Calculated properties

Within GGA-PBE, zinc blende CaTe is found to have a calculated least direct gap of 3.11 eV.
A freestanding sheet of AlAuSe2 [Pmn21, no. 31] (layer count 1) was studied in SevenNet-0+D3(BJ) (machine-learned potential), where its cleavage energy equals 0.49 J/m2.
Within r²SCAN, RuFeP8 [C2, no. 5] is found to have a hole mass in the heaviest direction of 1.837 mₑ, a holes' distance to the next band at their edge of 0.71 eV and a complexity factor of the electrons of 1.6.
Within HSE, Zr3Ca2Li5N7 [R3m, no. 160] is found to have a calculated least direct gap of 1.17 eV.
Within r²SCAN, ZnMgGe2As4 [I-4, no. 82] is found to have an electronic permittivity by r2SCAN of 11.69.
Within HSE, LiLuO2 [I41/amd] is found to have a volume of 12.0 Å³/atom.
TcO3F [P21] was studied in r²SCAN+rVV10, where its formation energy equals -1.57 eV/atom.
antifluorite Li2Se [Fm-3m] (+0.5% biaxial strain in the (001) plane) was studied in GGA-PBEsol, where its bulk modulus equals 34 GPa.
Within r²SCAN+rVV10, PbCl2·2H2O [P1, no. 1] is found to have a density of 3.75 g/cm³, an energy above competing phases of 23 meV/atom and a cohesive energy of 3.48 eV/atom.
Within GGA-PBEsol, ZnNiCaSi [Cmcm, no. 63] (wavelength: 633, thickness: 10) is found to have a mean absorption of a small sphere in water from 400 to 700 nm of 32.6 μm² per μm³, a mean absorption of a small sphere in water from 700 to 1350 nm of 5.3 μm² per μm³ and a mean ε2 of the transitions between bands from 800 to 2500 nm of 29.2.
Within MS2, rock salt MgS [Fm-3m, no. 225] ((001) plane strained biaxially by +1%) is found to have a calculated band gap of 3.31 eV.
Within r²SCAN+U, FeF3 [Im-3] is found to have a largest atomic moment of 4.08 μB, a magnetisation of 0.00 T and a lead of parallel spins over the best other order of -147 meV per magnetic atom. When FeF3 (Fd-3m) is measured, the ordered moment is 3.32 μB (for Fe, by neutron scattering). When FeF3 (R-3c) is measured, the saturation magnetisation is 0.00402 T (300 K, weak ferromagnetic moment).
Within MS2, L21 SnNi2Ti (same cell size and shape as ScNi2Sn) is found to have a magnetic moment of 0.00 μB/atom.
(C2H3N)2(Br2) [C2/m, no. 12] was studied in r²SCAN+rVV10, where its density equals 2.18 g/cm³, its energy above competing phases equals 388 meV/atom and its cohesive energy equals 4.10 eV/atom.
ScCsCl3 [P63/mmc, no. 194] was studied in GGA-PBE, where its formation energy equals -2.03 eV/atom.
Ba3LaCu8P15 [C2/c] (temperature: 300) was studied in Boltzmann equation in r²SCAN, where its mean width of the phonons, as a share of their frequency, in r2SCAN at 300 K equals 1.4 % and its share of the lattice thermal conductivity that is tunnelling between modes in r2SCAN at 300 K equals 6 %.
Within r²SCAN, MoRe7Al8Si8H [Pm] (no spin) is found to have a density of 9.32 g/cm³ and a cohesive energy of 5.52 eV/atom.
Co3BaO4 [Pmm2, no. 25] was studied in r²SCAN+U, where its volume equals 12.3 Å³/atom.
Within r²SCAN+rVV10, SnSiTe3 [P-31m, no. 162] is found to have a magnetic moment of 0.00 μB/atom.
Within HSE, AgGeIO6 [P312, no. 149] is found to have a calculated band gap of 1.74 eV.
Within GGA-PBEsol, PON [P-62c, no. 190] is found to have a volume of 14.8 Å³/atom.
The (11-20) facet of AlInN2 [P3m1, no. 156] (9.9 Å thick film) was studied in GGA-PBEsol, where its calculated smallest direct gap equals 1.028 eV. Measurements on Al0.5In0.5N (alloy, wurtzite, P63mc) find an optical gap of 2.56 eV (film, sputtered on sapphire, degenerate n-type 10^20-10^21 cm-3, Burstein-Moss shifted).
Within HSE06, of the electrons alone, at long wavelengths, Ti2LuNaO6 [R3, no. 146] is found to have a birefringence of 0.176 and a refractive index of 2.031.
C15 LaRh2 was studied in r²SCAN, where its electron-phonon coupling constant λ equals 0.323 and its electrons' mean free path at 300 K equals 6.673 nm.